DFT results

bcc Mo, at 10 GPa | DFT-PBEsol | V/N 15 A^3/atom [observed: Mo (Im-3m) at ambient pressure: volume = 15.59 Å³/atom (diffraction)]
B1 NaCl, at 6 GPa | DFT (LDA) | Voigt-Reuss-Hill Poisson ratio ν_VRH 0.318 | longitudinal acoustic velocity (polycrystalline average) 5.801 km/s | isotropic aggregate VS 2.998 km/s | Debye temperature from elastic constants 381.9 K [observed: NaCl (halite, Fm-3m) at ambient pressure: longitudinal speed of sound = 4.57 km/s (polycrystal, pore-free evaporite rock, mean value); NaCl (rock salt, Fm-3m) at ambient pressure: Poisson's ratio = 0.25, transverse speed of sound = 2.612 km/s (300 K, Hill average from single-crystal constants, ultrasonic pulse), Debye temperature = 281 K]
wurtzite MgO [P63mc] | DFT-PBEsol (remark: doubtful) | average linear CTE at 300 K 4.056 ×10⁻⁶ K⁻¹ [observed: MgO (Fm-3m): linear thermal expansion coefficient = 10.5 10⁻⁶/K (300 K, handbook value)]
LiAlO2 [#186] | DFT-PBE | computed Eg (direct) 6.17 eV